Simulation summary

* LaLuB$_{2}$O$_{6}$ (space group No. 2): an estimate of Ce³⁺'s light (r²SCAN+U ΔSCF and a learned potential's force constants, scaled to measurement) estimated E$_{em}$ (Ce³⁺, 5d→4f) 3.50 eV
* LiBaMgAlGeN4 (space group I-4), site: Ba1: an estimate of Ce³⁺'s light (r²SCAN+U ΔSCF and a learned potential's force constants, scaled to measurement) estimated E$_{em}$ (Ce³⁺, 5d→4f) 1.94 eV
* Lu$_{3}$Ba$_{4}$NaH$_{6}$O$_{6}$ (space group No. 14): an estimate of Ce³⁺'s light (r²SCAN+U ΔSCF and a learned potential's force constants, scaled to measurement) estimated E$_{em}$ (Ce³⁺, 5d→4f) 0.93 eV
* CaBaI$_{4}$ (space group No. 13): an estimate of Ce³⁺'s light (r²SCAN+U ΔSCF and a learned potential's force constants, scaled to measurement) estimated E$_{em}$ (Ce³⁺, 5d→4f) 3.09 eV
* CaAl2O4 (space group Pmmn): an estimate of Ce³⁺'s light (r²SCAN+U ΔSCF and a learned potential's force constants, scaled to measurement) estimated E$_{em}$ (Ce³⁺, 5d→4f) 3.12 eV